Simulation summary

[vdW-DF2] B2 ZrRu: a = 3.340 Å [experiment: a = 3.253 Å (diffraction)]
[r2SCAN+rVV10 with HSE06 band edges] Sr2GaAlSe5 [Cmc2_1, orthorhombic], point defect Mg_Ga, under the most favorable growth conditions for the defect (remark: further charges may be stable): formation energy with the Fermi level at midgap = 0.43 eV
[r2SCAN+rVV10] tungsten(VI) oxytetrachloride [I4, tetragonal]: arithmetic mean of the Voigt and Reuss shear moduli = 11.58 GPa, aggregate Young's modulus Y (VRH) = 28.24 GPa, single-crystal elastic constant C11 = 18.65 GPa, single-crystal elastic constant C12 = 10.11 GPa, single-crystal elastic constant C13 = 8.72 GPa
[r²SCAN] La3AgSiS7 [P6_3, hexagonal]: mean Bader atomic volume of silver = 17.8 Å^3, mean Bader atomic volume of lanthanum = 20.9 Å^3, mean Bader atomic volume of silicon = 5.5 Å^3, mean Bader atomic volume of sulfur = 27.4 Å^3
[r²SCAN] Li2BaSrH6 [Fm-3m, cubic]: electron density-of-states effective mass = 0.87 m_0, electron effective density of states (Nc) at 300 K = 2e+19 cm⁻³, E_CB2 − E_CB1 = 0.58 eV, hole effective mass = 0.41 m_0, effective hole mass for density of states calculations = 0.86 m_0, 300 K effective density of valence-band states NV = 2e+19 cm⁻³
[r2SCAN+rVV10] amorphous Si66Al14Ti12B8 oxide (remark: a learned potential made the glass): electronic contribution to the dielectric constant = 2.45, static dielectric constant = 5.27
[r2SCAN+SOC] Co3Ir [Pmm2, orthorhombic]: magnetic anisotropy energy density = 2.12 MJ/m³, magnetic anisotropy energy (MAE) = 0.21 meV per magnetic atom, μ₀H_a = 3.5 T, magnetic hardness parameter = 1.08, theoretical (BH)_max = 451 kJ/m³, spin magnetisation = 1.51 T
[r²SCAN] PbAl2S4 [Cccm]: stiffness coefficient c44 = 14.3 GPa, stiffness coefficient c55 = 20.4 GPa, stiffness coefficient c66 = 27.7 GPa